First-principles data

Crystal & Symmetry & System & measured & Method & Remark & Result \\
\hline
(1 0 0) monoclinic BeSnAsP surface & Cc & - & - & DFT (r2SCAN) & - & surface energy per unit area 0.9 J/m^2 \\
orthorhombic Cs3H2F & Immm & +0.75% (001) biaxial strain & - & DFT (r2SCAN) & - & volume 30 Å³ per atom \\
orthorhombic Sr2ZnBi2 & Pbcm & - & - & r²SCAN+rVV10 & - & zinc electric field gradient (V_zz) 10.8 ×10²¹ V/m²; asymmetry parameter of the electric field gradient at Zn 0.19; magnitude of e²qQ/h at the Zn site 31.9 MHz; highest pure quadrupole resonance frequency of zinc 9.51 MHz \\
orthorhombic NiRu5Ga6 & Immm & - & - & DFT (r2SCAN) & - & ⟨V_Bader⟩(Ni) 12.3 Å^3; ⟨V_Bader⟩(Ru) 16.3 Å^3; ⟨V_Bader⟩(Ga) 11.0 Å^3 \\
monoclinic K3In2I5 & C2/m & - & - & r²SCAN+rVV10 & - & m_e* along b 0.31 m₀; electron m* at 3° relative to the a axis 0.99 m₀; effective electron mass at 3° to the ab-plane normal 8.2 m₀ \\
monoclinic AcGaHfO5 & C2/c & - & - & hybrid DFT (HSE06) & - & computed E_g (direct) 5.58 eV; bandgap calculated with spin–orbit coupling (SOC) 5.50 eV; computed spin-orbit-corrected direct band-gap energy 5.50 eV \\
rhombohedral HgMnS2 & R-3m & - & - & r²SCAN shifted to the HSE06 gap & - & real part of the refractive index at 589 nm with the electric field perpendicular to c 4.34; real part of the refractive index for E ∥ c at 589 nm 3.34 \\
monoclinic LiBaPuO5 & C2/c & - & - & DFT (r2SCAN) & - & ΔE_hull 33 meV per atom; cohesive energy 5.29 eV per atom; D_calc 6.12 g/cm³; E_form (SOC) -2.736 eV per atom \\
tetragonal FeInO & P4/mmm & - & - & r²SCAN+rVV10 & - & imaginary part of the dielectric constant due to interband transitions at 0.5 eV 44; imaginary part of the dielectric constant due to interband transitions at 0.75 eV 30; imaginary part of the dielectric constant due to interband transitions at 1 eV 28; imaginary part of the dielectric constant due to interband transitions at 1.25 eV 19; imaginary part of the dielectric constant due to interband transitions at 1.5 eV 19; imaginary part of the dielectric constant due to interband transitions at 2 eV 13 \\
triclinic CsSiTe3 & P-1 & - & - & HISS+SOC & - & CBM effective mass 0.53 m₀ \\
monoclinic CaRuBi2O8 & P2/m & neutral vacancy on the Bi sublattice (V_Bi), 24-atom supercell & - & PBEsol+DMFT & - & largest lasting magnetic moment of any d shell in the paramagnetic regime 0.591 Bohr magnetons; largest instantaneous d-electron local moment 1.741 Bohr magnetons \\
orthorhombic AlYGaSn & Pmmm & - & - & DFT (LDA) & doubtful & mean density of states in a window of roughly ±0.2 eV centred on E_F 0.324 states/eV per atom \\
orthorhombic LaLuAg2Cu2Zn6 & Imm2 & - & - & DFT-PBEsol & - & formation energy from the elements -0.3 eV per atom \\
tetragonal Nb3VNi4 & I4mm & - & - & DFT-PBEsol & - & longitudinal sound speed in the polycrystalline material 5.694 km s⁻¹; speed of sound (shear waves, polycrystal) 2.458 km s⁻¹; Debye temperature Θ_D from the average sound velocity 347.0 K \\
trigonal YbRe2O8 & P-3m1 & - & - & r²SCAN + SOC & - & r²SCAN energy gap with spin-orbit interaction 0.00 eV \\
hexagonal HfMoAs & P-62m & - & - & DFT (r2SCAN) & - & bulk resistivity at room temperature 64 μΩ cm \\
orthorhombic Hf4Ti4BiAsSb2 & Amm2 & - & - & DFT (r2SCAN) & - & mean density of states in a window of roughly ±0.4 eV centred on E_F 0.612 states/eV per atom; max. Γ phonon freq. (computed cell) 316.6 cm⁻¹ \\
orthorhombic ZrZn16 & Cmcm & - & - & DFT (r2SCAN) & - & average Zr Bader charge 1.34 e; average Zn Bader charge -0.08 e \\
orthorhombic Tl3AlCl6 & Cmc2_1 & - & - & r²SCAN+rVV10 & - & ⟨V_Bader⟩(Tl) 33.2 Å^3; ⟨V_Bader⟩(Al) 4.5 Å^3; ⟨V_Bader⟩(Cl) 34.8 Å^3 \\
SrZnOSe & Pnma & - & - & DFT (r2SCAN) & - & strontium electric field gradient (V_zz) 7.00 ×10²¹ V/m²; asymmetry parameter of the electric field gradient at Sr 0.91; magnitude of e²qQ/h at the Sr site 51.6 MHz; highest pure quadrupole resonance frequency of strontium 7.99 MHz; zinc electric field gradient (V_zz) -6.98 ×10²¹ V/m²; asymmetry parameter of the electric field gradient at Zn 0.32 \\
Na3Ca2SbS6 & C2/m & - & - & DFT (r2SCAN) & - & valence-band separation E_v1 − E_v2 0.00 eV \\
triclinic C10H22Cl2CuN2O8S2 & P-1 & - & - & r²SCAN+rVV10 & - & saturation magnetization 0.027 T \\
rhombohedral PtS & R-3m & - & PtS (P42/mmc): volume 18.36 Å³/atom (diffraction) & optB86b-vdW & - & volume 18 Å³ per atom \\
Mo4C3 & R3m & (11-20) surface, 7.5 Å film & - & N12 & - & work function φ 4.0 eV \\